At the DFT-r2SCAN level, orthorhombic ZnMnAlS4 in #74 shows a maximum phonon frequency of 412 cm-1, an average phonon frequency of 231 cm-1, a Debye characteristic temperature from the first moment of the phonon spectrum of 442 K, a width of the largest phonon bandgap of 0 cm-1, a ZPE of 42.9 meV/atom and a constant-volume specific heat (Cv, 298 K) of 0.565 J/g·K.
According to DFT-r2SCAN, orthorhombic Y2Ni5Zn5 in #47 has a volume of 14.7 Å³/atom.
According to DFT-r2SCAN, trigonal MgZn2P2 in #164 has a me* of 0.24 m_0.
According to DFT-r2SCAN, hexagonal YPt3Al2 in #194 has an interband part of Im ε(ω) at a photon energy of 3 eV of 9.7 and an interband part of Im ε(ω) at a photon energy of 5 eV of 7.6.
At the DFT-r2SCAN level, tetragonal Y2AlSi2 in #127 shows a bulk modulus K of 93 GPa.
At the r2SCAN+U level, orthorhombic BiMoO4 in #30 shows a rigidity modulus of 42.7 GPa, an elastic modulus of 114 GPa, a ν of 0.33, a mass density of 7.78 g/cm3, a bulk modulus B of 105 GPa and a universal elastic anisotropy index of 1.3.
At the r2SCAN+rVV10 level, orthorhombic K2CuVSe4 in #70 shows a volume of 26.7 Å³/atom. In experiments on it, the volume is 27.39 Å³/atom (293 K, diffraction).
At the DFT-r2SCAN level, SiGe in Imm2 (at 2 GPa) shows a volume of 22.0 Å³/atom.
At the r2SCAN+rVV10 level, Sr2YTe3 in C2/m shows a ρλ along the worst axis of 33.5 ×10⁻¹⁶ Ω m².
At the r2SCAN+rVV10 and r2SCAN level, tetragonal La2Hf2O5Te2 in #139 shows a frequency of the strongest IR mode of 261 cm-1, a maximum IR mode intensity of 4040 km/mol, a total IR intensity of 13240 km/mol and a frequency of the highest polar LO mode of 966 cm-1.
At the DFT-r2SCAN level, cubic Ti3WN4 in #221 (remark: has imaginary modes) shows a maximum imaginary frequency in the phonon spectrum (given as negative) of -97 cm-1 and a maximum phonon frequency of 656 cm-1.
According to DFT-r2SCAN, monoclinic ordered Sn0.1Si0.3Ge0.6 in #8 (at 2 GPa) has a frequency of the lowest Γ-point optical mode (negative values denote imaginary frequencies) of 68.87 cm-1.
According to DFT-PBEsol, V2Cr2Al5 in Immm (+1% biaxial strain in the (001) plane) has a N(E) within ~0.2 eV of EF of 0.754 states/eV per atom, a degree of spin polarisation around EF of -2.93 %, a largest local spin magnetic moment μ_spin of 1.212 μB, a strain energy of 2.228 meV/atom and a mean in-plane normal stress in the tension-positive convention of 2.695 GPa.
At the Hartree-Fock level, MgZnO2 in P-6m2 (at 2 GPa) shows a theoretical min. direct gap of 12.65 eV. Experimentally, MgZnO2 (alloy, P63mc) has a band gap of 4.5 eV (film).
According to DFT-r2SCAN, tetragonal LiCe5S8 in #82 has a volume magnetization μ0M of 0.18 T.
At the DFT-r2SCAN level, orthorhombic V6WGe in #38 shows a plasma frequency of 3.48 eV, a root-mean-square Fermi velocity of 2.54 ×10⁵ m/s, a ρλ of 11.4 ×10⁻¹⁶ Ω m², a lowest Drude plasma frequency of 2.86 eV, a maximum Drude plasma frequency of 4.15 eV and a ρ × λ (best axis) of 8.27 ×10⁻¹⁶ Ω m².
According to r2SCAN+D4, monoclinic K2InI5 in #5 has a frequency of the lowest Γ-point optical mode (negative values denote imaginary frequencies) of 17.32 cm-1, a mean clamped-ion dielectric constant of 3.202 and a long-wavelength refractive index n∞ averaged over polarisation directions of 1.789.
According to r2SCAN+D3(BJ), the (11-20) facet of trigonal RbLiSnCl6 in #149 (13.0 Å film) has a specific surface energy of 0.32 J m⁻².
At the r2SCAN with HSE06 band edges level, a nickel-on-zirconium substitution (Ni_Zr) in orthorhombic NaCuZrS3 in #63 shows an unpaired electron count at charge 0 of 0.00, an unpaired electron count at charge -1 of 1 and an unpaired electron count at charge -2 of 2.
At the r2SCAN + spin-orbit coupling level, tetragonal FePd9Bi2 in #123 shows a spin-only magnetisation of 0.26 T.
According to DFT-r2SCAN, YNi2B2C in I4/mmm has a wavenumber shift per unit pressure of the highest-lying mode of 6.3 cm-1/GPa, a Grüneisen parameter of the highest-frequency mode of 0.96, a lowest Grüneisen parameter among modes from 50 cm-1 upward of 0.96 and a bulk modulus (K) of 194 GPa. As measured, it has a bulk modulus of 201.6 GPa (single crystal, 77 K, from ultrasonic single-crystal elastic constants).
At the r2SCAN+rVV10 level, Nb2PdTe6 in C2/m shows a mean atoms-in-molecules (AIM) basin volume for Pd of 20.7 Å³, a mean atoms-in-molecules (AIM) basin volume for Nb of 15.1 Å³ and a mean atoms-in-molecules (AIM) basin volume for Te of 32.5 Å³.
At the r2SCAN-L level, orthorhombic iron monoboride in #63 (+1.5% uniaxial strain along [010]) shows a N(E) within ~0.2 eV of EF of 0.695 states/eV per atom, a mean Fermi speed of 3.045 10⁵ m/s, a degree of spin polarisation around EF of -42.95 % and a largest local spin magnetic moment μ_spin of 1.536 μB. In experiments on unstrained FeB (Pnma), the ordered moment is 1.1 μB (for Fe, 4 K, magnetisation).
According to DFT-r2SCAN, VSi2 on GaP(110) has an interfacial energy per unit area (γ_int) of 1.58 J m⁻².